DFT results

Crystal  Symmetry  System  Functional  Result  experimental value
SiO2  P212121  -1% biaxial strain in the (001) plane  DFT (PBEsol)  cell length a 6.965 angstrom; unit-cell edge length b 7.064 angstrom; cell parameter along the c axis 7.123 angstrom; density 2.278 g/cm³; mean nearest-neighbor separation 1.620 angstrom; shortest O–neighbor distance in the first coordination shell 1.620 angstrom  SiO2 (P212121): a = 7.09, b = 7.22, c = 7.3 Å (diffraction, on the paper's own axes); unstrained SiO2 (β-tridymite, P212121): density 2.239 g/cm³ (428 K)
tetragonal Sc₂TiMnSi₂  #115  -  DFT (PBEsol)  cell length a 3.723 angstrom; cell parameter along the c axis 7.023 angstrom  -
orthorhombic YGa  #63  -  r2SCAN meta-GGA  cell length a 4.321 angstrom; unit-cell edge length b 10.866 angstrom; cell parameter along the c axis 4.071 angstrom  a = 4.302, b = 10.86, c = 4.073 Å (diffraction, on the paper's own axes)
rhombohedral Sn₂SeS₃  #166  +2.4% (0001) biaxial strain  r2SCAN meta-GGA  cell length a 7.705 angstrom; cell parameter along the c axis 17.84 angstrom; density 4.481 g/cm³; mean nearest-neighbor separation 2.613 angstrom; shortest Sn–neighbor distance in the first coordination shell 2.583 angstrom; largest Sn–ligand distance in the first coordination shell 2.730 angstrom  -
hexagonal ZrZnSi  #187  -  r2SCAN meta-GGA  cell length a 3.974 angstrom; cell parameter along the c axis 3.637 angstrom; density 6.165 g/cm³; mean nearest-neighbor separation 2.506 angstrom  -
orthorhombic RhSn₂  #64  [100] axis strained uniaxially by +2%  r2SCAN meta-GGA  cell length a 12.55 angstrom; unit-cell edge length b 6.297 angstrom; cell parameter along the c axis 6.286 angstrom; density 9.098 g/cm³; mean nearest-neighbor separation 2.769 angstrom; shortest Rh–neighbor distance in the first coordination shell 2.767 angstrom  unstrained RhSn2 (CoGe2 type): density 9.39 g/cm³ (low-temperature form)
trigonal NaRhS₂  #164  [112̄0] axis strained uniaxially by +1%  r2SCAN meta-GGA  cell length a 3.602 angstrom; cell parameter along the c axis 6.317 angstrom; density 4.417 g/cm³; mean nearest-neighbor separation 2.515 angstrom; shortest S–neighbor distance in the first coordination shell 2.399 angstrom; largest S–ligand distance in the first coordination shell 2.407 angstrom  -
tetragonal AgCuAl₂S₄  #121  -  HSE06 hybrid DFT  cell length a 5.294 angstrom; cell parameter along the c axis 11.35 angstrom; density 3.692 g/cm³; mean nearest-neighbor separation 2.314 angstrom; shortest Cu–neighbor distance in the first coordination shell 2.341 angstrom; largest Cu–ligand distance in the first coordination shell 2.341 angstrom  -